According to r²SCAN+rVV10, Hg(IO3)2 in P3 has a maximum zone-center phonon frequency without the nonanalytic correction of 770 cm-1, a phonon frequency ω of the strongest Raman-active mode with 700 < ω < 1400 cm⁻¹ of 736 cm-1, a scattering efficiency S of the strongest band at Raman shifts from 700 to 1400 cm⁻¹ of 1300.0 10⁻⁹ per cm and steradian, a total Raman efficiency S$_{tot}$ in the 700–1400 cm⁻¹ window without LO lines of 1575.0 10⁻⁹ per cm and steradian and a peak area of the strongest Raman mode in the 700–1400 cm⁻¹ region normalized to the area of the entire spectrum of 28 %.
According to r²SCAN+rVV10, orthorhombic SiSe$_{2}$ has a maximum zone-center phonon frequency without the nonanalytic correction of 505 cm-1, a ν (strongest Raman line) of 244 cm-1, a dS/dΩ of the strongest Raman line with ω > 50 cm⁻¹ of 1784.7 10⁻⁹ per cm and steradian, a total Raman efficiency S$_{tot}$ for shifts above 50 cm⁻¹ without LO lines of 3441.1 10⁻⁹ per cm and steradian and an integrated intensity of the dominant Raman line normalised to the sum over all lines above 50 cm⁻¹ (LO lines excluded) of 52 %. In experiments on SiSe2 (Ibam), the highest zone-centre phonon is 515 cm⁻¹ (bulk chain structure of edge-sharing tetrahedra, Raman).
At the r²SCAN+rVV10 level, Cl3 Ge1 Rb1 in P$\bar{3}$m1, No. 164 shows a maximum zone-center phonon frequency without the nonanalytic correction of 348 cm-1, a phonon frequency ω of the strongest Raman-active mode with 120 < ω < 400 cm⁻¹ of 154 cm-1, a scattering efficiency S of the strongest band at Raman shifts from 120 to 400 cm⁻¹ of 165.1 10⁻⁹ per cm and steradian, a total Raman efficiency S$_{tot}$ in the 120–400 cm⁻¹ window without LO lines of 446.6 10⁻⁹ per cm and steradian and a peak area of the strongest Raman mode in the 120–400 cm⁻¹ region normalized to the area of the entire spectrum of 35 %.
According to r²SCAN+rVV10, brannerite CdV$_{2}$O$_{6}$ has a maximum zone-center phonon frequency without the nonanalytic correction of 913 cm-1, a phonon frequency ω of the strongest Raman-active mode with 700 < ω < 1400 cm⁻¹ of 913 cm-1, a scattering efficiency S of the strongest band at Raman shifts from 700 to 1400 cm⁻¹ of 2214.0 10⁻⁹ per cm and steradian, a total Raman efficiency S$_{tot}$ in the 700–1400 cm⁻¹ window without LO lines of 2500.1 10⁻⁹ per cm and steradian and a peak area of the strongest Raman mode in the 700–1400 cm⁻¹ region normalized to the area of the entire spectrum of 28 %.
According to r²SCAN+rVV10, Cs2PdSe2 in Immm has a maximum zone-center phonon frequency without the nonanalytic correction of 230 cm-1, a dS/dΩ of the strongest Raman line with ω > 50 cm⁻¹ of 538.6 10⁻⁹ per cm and steradian, a total Raman efficiency S$_{tot}$ for shifts above 50 cm⁻¹ without LO lines of 1447.9 10⁻⁹ per cm and steradian and an integrated intensity of the dominant Raman line normalised to the sum over all lines above 50 cm⁻¹ (LO lines excluded) of 37 %.
At the r²SCAN level, Hg2MoO4 in C2/c shows a maximum zone-center phonon frequency without the nonanalytic correction of 905 cm-1, a scattering efficiency S of the strongest band at Raman shifts from 120 to 400 cm⁻¹ of 292.6 10⁻⁹ per cm and steradian, a total Raman efficiency S$_{tot}$ in the 120–400 cm⁻¹ window without LO lines of 1341.8 10⁻⁹ per cm and steradian and a peak area of the strongest Raman mode in the 120–400 cm⁻¹ region normalized to the area of the entire spectrum of 12 %.
At the r²SCAN level, F1 La1 O5 Ti2 in Pnma, No. 62 shows a maximum zone-center phonon frequency without the nonanalytic correction of 852 cm-1, a scattering efficiency S of the strongest band at Raman shifts from 120 to 400 cm⁻¹ of 274.5 10⁻⁹ per cm and steradian, a total Raman efficiency S$_{tot}$ in the 120–400 cm⁻¹ window without LO lines of 1624.5 10⁻⁹ per cm and steradian and a peak area of the strongest Raman mode in the 120–400 cm⁻¹ region normalized to the area of the entire spectrum of 10 %.
At the r²SCAN level, C1 N2 Zn1 in I$\bar{4}$m2, No. 119 shows a maximum zone-center phonon frequency without the nonanalytic correction of 2102 cm-1, a phonon frequency ω of the strongest Raman-active mode with 120 < ω < 400 cm⁻¹ of 386 cm-1, a scattering efficiency S of the strongest band at Raman shifts from 120 to 400 cm⁻¹ of 16.2 10⁻⁹ per cm and steradian, a total Raman efficiency S$_{tot}$ in the 120–400 cm⁻¹ window without LO lines of 30.0 10⁻⁹ per cm and steradian and a peak area of the strongest Raman mode in the 120–400 cm⁻¹ region normalized to the area of the entire spectrum of 5 %.
At the r²SCAN+rVV10 level, Bi1 F1 O1 in Pnma, No. 62 shows a maximum zone-center phonon frequency without the nonanalytic correction of 516 cm-1, a ν (strongest Raman line) of 220 cm-1, a dS/dΩ of the strongest Raman line with ω > 50 cm⁻¹ of 601.7 10⁻⁹ per cm and steradian, a total Raman efficiency S$_{tot}$ for shifts above 50 cm⁻¹ without LO lines of 1448.9 10⁻⁹ per cm and steradian and an integrated intensity of the dominant Raman line normalised to the sum over all lines above 50 cm⁻¹ (LO lines excluded) of 42 %.
At the r²SCAN+rVV10 level, antiperovskite Ca$_{3}$SbN shows a maximum zone-center phonon frequency without the nonanalytic correction of 330 cm-1, a wavenumber of the most intense infrared absorption band of 330 cm-1, a relative contribution of the strongest band to the total infrared intensity of 84 %, an I$_{IR}$ of the most intense line of 4226 km/mol per formula unit and a volume-normalized sum of all IR mode intensities of 44.88 km/mol per Å³.
At the r²SCAN level, Ba2 Hf1 O6 Ti1 in Fm$\bar{3}$m, No. 225 shows a maximum zone-center phonon frequency without the nonanalytic correction of 786 cm-1, a phonon frequency ω of the strongest Raman-active mode with 700 < ω < 1400 cm⁻¹ of 786 cm-1, a scattering efficiency S of the strongest band at Raman shifts from 700 to 1400 cm⁻¹ of 61.4 10⁻⁹ per cm and steradian, a total Raman efficiency S$_{tot}$ in the 700–1400 cm⁻¹ window without LO lines of 61.4 10⁻⁹ per cm and steradian and a peak area of the strongest Raman mode in the 700–1400 cm⁻¹ region normalized to the area of the entire spectrum of 60 %.
At the r²SCAN+rVV10 level, O2 Pd1 in Pnnm, No. 58 shows a maximum zone-center phonon frequency without the nonanalytic correction of 687 cm-1, a ν (strongest Raman line) of 263 cm-1, a dS/dΩ of the strongest Raman line with ω > 50 cm⁻¹ of 82519.9 10⁻⁹ per cm and steradian, a total Raman efficiency S$_{tot}$ for shifts above 50 cm⁻¹ without LO lines of 127801 10⁻⁹ per cm and steradian and an integrated intensity of the dominant Raman line normalised to the sum over all lines above 50 cm⁻¹ (LO lines excluded) of 65 %.
According to r²SCAN, YTiO3Cl in P4/nmm has a maximum zone-center phonon frequency without the nonanalytic correction of 1042 cm-1.
At the r²SCAN+rVV10 level, Br6 Cs2 Li1 Lu1 in Fm$\bar{3}$m, No. 225 shows a maximum zone-center phonon frequency without the nonanalytic correction of 210 cm-1, a phonon frequency ω of the strongest Raman-active mode with 120 < ω < 400 cm⁻¹ of 186 cm-1, a scattering efficiency S of the strongest band at Raman shifts from 120 to 400 cm⁻¹ of 47.6 10⁻⁹ per cm and steradian, a total Raman efficiency S$_{tot}$ in the 120–400 cm⁻¹ window without LO lines of 50.9 10⁻⁹ per cm and steradian and a peak area of the strongest Raman mode in the 120–400 cm⁻¹ region normalized to the area of the entire spectrum of 23 %.
At the r²SCAN+rVV10 level, Li2CoScO4 in R-3m shows a maximum zone-center phonon frequency without the nonanalytic correction of 668 cm-1, a wavenumber of the most intense infrared absorption band of 375 cm-1, a relative contribution of the strongest band to the total infrared intensity of 45 %, an I$_{IR}$ of the most intense line of 2675 km/mol per formula unit and a volume-normalized sum of all IR mode intensities of 82.60 km/mol per Å³.
At the r²SCAN+rVV10 level, CsAg2AuS2 in C2/m shows a maximum zone-center phonon frequency without the nonanalytic correction of 349 cm-1, a ν (strongest Raman line) of 331 cm-1, a dS/dΩ of the strongest Raman line with ω > 50 cm⁻¹ of 372.4 10⁻⁹ per cm and steradian, a total Raman efficiency S$_{tot}$ for shifts above 50 cm⁻¹ without LO lines of 610.6 10⁻⁹ per cm and steradian and an integrated intensity of the dominant Raman line normalised to the sum over all lines above 50 cm⁻¹ (LO lines excluded) of 61 %.
According to r²SCAN+rVV10, RbIn4Bi3 in P4/mmm has a maximum zone-center phonon frequency without the nonanalytic correction of 120 cm-1, a lowest optical phonon frequency of 25 cm-1 and a frequency of Rb vibrating in phase with its periodic images of 69 cm-1.
According to r²SCAN, matlockite-type BiOI has a maximum zone-center phonon frequency without the nonanalytic correction of 450 cm-1, a phonon frequency ω of the strongest Raman-active mode with 120 < ω < 400 cm⁻¹ of 361 cm-1, a scattering efficiency S of the strongest band at Raman shifts from 120 to 400 cm⁻¹ of 262.7 10⁻⁹ per cm and steradian, a total Raman efficiency S$_{tot}$ in the 120–400 cm⁻¹ window without LO lines of 380.9 10⁻⁹ per cm and steradian and a peak area of the strongest Raman mode in the 120–400 cm⁻¹ region normalized to the area of the entire spectrum of 8 %.
At the r²SCAN+rVV10 level, Ba7 Cl16 Pb1 in Pmmm, No. 47 shows a maximum zone-center phonon frequency without the nonanalytic correction of 208 cm-1, a phonon frequency ω of the strongest Raman-active mode with 120 < ω < 400 cm⁻¹ of 173 cm-1, a scattering efficiency S of the strongest band at Raman shifts from 120 to 400 cm⁻¹ of 66.6 10⁻⁹ per cm and steradian, a total Raman efficiency S$_{tot}$ in the 120–400 cm⁻¹ window without LO lines of 207.4 10⁻⁹ per cm and steradian and a peak area of the strongest Raman mode in the 120–400 cm⁻¹ region normalized to the area of the entire spectrum of 30 %.
According to r²SCAN, La2Zn6Ge3 in P-62m has a maximum zone-center phonon frequency without the nonanalytic correction of 243 cm-1, a lowest optical phonon frequency of 63 cm-1 and a frequency of La vibrating in phase with its periodic images of 113 cm-1.
According to r²SCAN, Rh3 Y1 Zn2 in Cmmm, No. 65 has a maximum zone-center phonon frequency without the nonanalytic correction of 290 cm-1, a lowest optical phonon frequency of 75 cm-1 and a frequency of Y vibrating in phase with its periodic images of 111 cm-1.
According to r²SCAN, Br1 K1 O3 in R3m, No. 160 has a maximum zone-center phonon frequency without the nonanalytic correction of 800 cm-1, a phonon frequency ω of the strongest Raman-active mode with 700 < ω < 1400 cm⁻¹ of 800 cm-1, a scattering efficiency S of the strongest band at Raman shifts from 700 to 1400 cm⁻¹ of 418.6 10⁻⁹ per cm and steradian, a total Raman efficiency S$_{tot}$ in the 700–1400 cm⁻¹ window without LO lines of 712.9 10⁻⁹ per cm and steradian and a peak area of the strongest Raman mode in the 700–1400 cm⁻¹ region normalized to the area of the entire spectrum of 48 %.